{"formula": "NiZr₄Si₄", "sg": "C2/m, #12", "xc": "HSE12s", "density of states within about 0.2 eV of the Fermi level [states/eV per atom]": 0.442}
{"formula": "zinc-blende CoN", "xc": "v2-sregTM", "density of states within about 0.2 eV of the Fermi level [states/eV per atom]": 0.745, "mean Fermi velocity [10⁵ m/s]": 4.809}
{"formula": "SnNb", "sg": "P2₁3, #198", "xc": "PBEsol", "density of states within about 0.2 eV of the Fermi level [states/eV per atom]": 0.504}
{"formula": "Ni₃Co", "sg": "Pmmn, #59", "xc": "r2SCAN", "density of states within about 0.2 eV of the Fermi level [states/eV per atom]": 1.128, "spin polarisation near the Fermi level [%]": -76.69, "largest spin moment on one atom [μB]": 2.030, "lab value": "Ni3Co (alloy, Fm-3m): ordered moment 1.9 μB (for Co, neutron diffuse scattering)"}